{"formula": "cubic Cr₄NiCuSe₈", "sg": "F4̄3m, No. 216", "xc": "DFT (r2SCAN)", "cell volume per atom [A^3/atom]": 19.9}
{"formula": "tetragonal Al₄CON₂", "sg": "I4̄2m, No. 121", "case": "(101)-oriented surface, terminated by a half-occupied layer of O over Al", "xc": "DFT (r2SCAN)", "occupied surface-state energy referenced to the valence band top [eV]": 0.31, "onset of empty surface states below the bulk CB edge [eV]": 0.91, "mean of the two principal surface stresses (tension positive) [N/m]": -2.3}
{"formula": "monoclinic CuCeCaS₄", "sg": "P2₁/m, No. 11", "xc": "hybrid DFT (HSE06)", "calculated band gap [eV]": 0.00}
{"formula": "tetragonal RuCaGe", "sg": "P4/nmm, No. 129", "xc": "DFT (r2SCAN)", "modulus of elasticity in shear [GPa]": 42.3, "Young's modulus [GPa]": 106, "ν": 0.25, "theoretical density [g/cm³]": 5.74, "inverse volume compressibility [GPa]": 67.6, "universal elastic anisotropy index": 0.83}
{"formula": "Ag3PS4", "sg": "Pmn21", "case": "interstitial H, in the growth that favours it most", "xc": "r2SCAN with HSE06 band edges", "formation energy (charge +1, Fermi level at VBM) [eV]": 0.44, "formation energy (charge 0, Fermi level at VBM) [eV]": 2.06, "formation energy (charge -1, Fermi level at VBM) [eV]": 3.23}
{"formula": "amorphous Hf30Nb27Ti23La20 oxide", "xc": "r2SCAN+rVV10", "remark": "a learned potential made the glass", "isochoric specific heat capacity from harmonic phonons at 500 K [kJ/(kg K)]": 0.449, "isochoric specific heat capacity from harmonic phonons at 600 K [kJ/(kg K)]": 0.465}
{"formula": "monoclinic Al₃N₄H₃", "sg": "P2₁, No. 4", "xc": "DFT (r2SCAN)", "cell volume per atom [A^3/atom]": 9.3}
{"formula": "triclinic C₁₁H₁₈Cl₃N₂NbO₂", "sg": "P1̄, No. 2", "xc": "r2SCAN+rVV10", "cell volume per atom [A^3/atom]": 10.4}
{"formula": "tetragonal Al₂IrCoFe₂Ti₂", "sg": "P4̄m2, No. 115", "xc": "DFT (r2SCAN)", "iridium 5d occupation number per atom": 8.0, "centre of gravity of the occupied Ir 5d states with respect to the top of the valence band [eV]": -3.76, "aluminum 3p occupation number per atom": 2.5, "centre of gravity of the occupied Al 3p states with respect to the top of the valence band [eV]": -3.58}
{"formula": "chalcopyrite GaAgTe₂", "case": "nitrogen substituting for tellurium, in the growth environment that most promotes this defect", "xc": "r2SCAN+rVV10 with HSE06 band edges", "E_form (EF at midgap) [eV]": 2.32}
{"formula": "orthorhombic Rh₂GeSi", "sg": "Pmn2₁, No. 31", "xc": "DFT (r2SCAN)", "ωp [eV]": 2.96, "RMS Fermi velocity [×10⁵ m/s]": 3.59, "ρ·λ [×10⁻¹⁶ Ω m²]": 21.7, "minimum plasma frequency [eV]": 1.52, "Drude plasma energy (maximum over directions) [eV]": 4.19, "resistivity–mean free path product along the best axis [×10⁻¹⁶ Ω m²]": 11.5}
{"formula": "MnN", "sg": "Pmmn", "xc": "r2SCAN with spin–orbit coupling", "magnetocrystalline anisotropy constant [MJ/m³]": 1.51, "magnetocrystalline anisotropy (MCA) [meV per magnetic atom]": 0.22}
{"formula": "rhombohedral K₂SiTe₃O₁₂", "sg": "R3̄m, No. 166", "xc": "DFT (r2SCAN)", "hull distance [meV per atom]": 0.0, "energy of cohesion [eV atom⁻¹]": 4.21, "theoretical density [g/cm³]": 4.75, "formation enthalpy with spin-orbit coupling [eV atom⁻¹]": -1.574}
{"formula": "cubic Mn₂Nb", "sg": "Fd3̄m, No. 227", "xc": "r2SCAN+rVV10", "modulus of elasticity in shear [GPa]": 91, "Young's modulus [GPa]": 209}
{"formula": "hexagonal ZnCaGe", "sg": "P6₃/mmc, No. 194", "case": "holes in the valence band", "xc": "HSE06 with spin–orbit coupling", "thermopower at 900 K for a doping level of 1e+18 cm⁻³ [uV/K]": -28, "thermopower at 900 K for a doping level of 1e+19 cm⁻³ [uV/K]": -24, "thermopower at 900 K for a doping level of 1e+20 cm⁻³ [uV/K]": 15}
{"formula": "CaGeO₃ wollastonite", "sg": "P1̄, No. 2", "case": "germanium-on-calcium antisite, Wyckoff 2i, x = 0.26, y = 0.43, z = 0.71, growth conditions giving the defect its lowest formation energy", "xc": "r2SCAN with HSE06 band edges", "remark": "further charges may be stable", "formation energy (charge +2, Fermi level at VBM) [eV]": -3.95, "formation energy (charge +1, Fermi level at VBM) [eV]": -1.04, "formation energy (charge 0, Fermi level at VBM) [eV]": 1.34}
{"formula": "Mo₅Si₃/Si (111) interface, with interfacial Sc", "xc": "DFT (r2SCAN)", "interface energy per unit area [J m⁻²]": 0.80}
{"formula": "hexagonal ZnPtBa", "sg": "P6₃/mmc, No. 194", "xc": "PET-OMat-S (machine-learned potential)", "wavenumber of the lowest-lying optical phonon at the Brillouin zone centre (negative if imaginary) [1/cm]": 45.34}
{"formula": "tetragonal BiGa₂Ag₂", "sg": "P4/mbm, No. 127", "xc": "DFT (r2SCAN)", "silver 4d occupation number per atom": 9.8, "DOS-weighted average of E − EF over occupied Ag 4d states [eV]": -5.24, "gallium 4s occupation number per atom": 1.6, "DOS-weighted average of E − EF over occupied Ga 4s states [eV]": -5.53, "gallium 4p occupation number per atom": 2.0, "DOS-weighted average of E − EF over occupied Ga 4p states [eV]": -3.66}
{"formula": "Ta2VAlN2", "sg": "P4/nmm", "xc": "PET-MAD-S 1.6 (machine-learned potential)", "remark": "without LO-TO splitting", "maximum zone-center phonon frequency (no LO-TO splitting) [1/cm]": 572}
{"formula": "tetragonal Ni₄Co₅", "sg": "I4/mmm, No. 139", "xc": "DFT (r2SCAN)", "ωp [eV]": 6.34, "RMS Fermi velocity [×10⁵ m/s]": 4.38, "ρ·λ [×10⁻¹⁶ Ω m²]": 8.00, "minimum plasma frequency [eV]": 6.25, "Drude plasma energy (maximum over directions) [eV]": 6.39, "resistivity–mean free path product along the best axis [×10⁻¹⁶ Ω m²]": 7.36}
{"formula": "hexagonal BaMnCO₃F₂", "sg": "P6₃/m, No. 176", "xc": "r2SCAN+U", "B0 [GPa]": 66}
{"formula": "monoclinic NiW₂P₃", "sg": "C2/m, No. 12", "xc": "DFT (r2SCAN)", "remark": "metallic, and in good metals electrons carry most of the heat", "B/G": 1.92, "longitudinal speed of sound [km/s]": 5.97, "transverse sound velocity [km/s]": 3.31, "mean sound velocity vm [km/s]": 3.69, "Debye temperature [K]": 456, "minimal lattice thermal conductivity (k_min) [W m⁻¹ K⁻¹]": 1.2}
{"formula": "hexagonal Zn₆CdZr₂", "sg": "P6/mmm, No. 191", "xc": "SCAN", "remark": "doubtful: it includes the strain energy of another functional's geometry", "ΔEf [eV atom⁻¹]": -0.24}
{"formula": "Ba3Nb2O5S2", "sg": "I4/mmm", "xc": "DFT (r2SCAN)", "sulfur 3p occupation number per atom": 5.1, "DOS-weighted average of E − EF over occupied S 3p states [eV]": -3.13}
{"formula": "CuAl₂/β-Ga₂O₃ (010) interface", "xc": "r2SCAN with HSE06 band edges", "remark": "this method failed its lab check", "electron barrier height [eV]": -0.05, "hole barrier height [eV]": 4.24}
{"formula": "orthorhombic TiBaO₃", "xc": "rigid-ion Morse (force field)", "remark": "doubtful", "cell volume per atom [A^3/atom]": 12.8, "expt.": "volume 12.87 Å³/atom (diffraction)"}
{"formula": "tetragonal SnLiY₂", "sg": "P4/mmm, No. 123", "xc": "GAM", "remark": "doubtful: it relaxed to a cell whose proportions differ from the given one's by over 8%", "cell volume per atom [A^3/atom]": 26.1}
{"formula": "Cs2Se5", "sg": "P212121", "xc": "AMSET (on r2SCAN's bands)", "electron mobility in the photodiode [cm2/V·s]": 6.2, "hole mobility in the photodiode [cm2/V·s]": 1.5}
{"formula": "rock-salt RaS", "xc": "r2SCAN+rVV10", "sulfur 3p occupation number per atom": 5.5, "centre of gravity of the occupied S 3p states with respect to the top of the valence band [eV]": -0.62}
{"formula": "triclinic BiN₃S₄Cl₄", "sg": "P1̄, No. 2", "xc": "r2SCAN+rVV10", "hole effective mass mh* at 22° from [100] [m_0]": 4.4, "hole effective mass at 16° from the normal to the ab plane [m_0]": 9.6, "mh* at 13° from [11̄0] [m_0]": 20}
{"formula": "Hf2MnCo", "sg": "P4/mmm", "xc": "DFT (r2SCAN)", "N(EF) with SOC [per eV per atom]": 0.58, "E_coh (SOC) [eV atom⁻¹]": 5.17}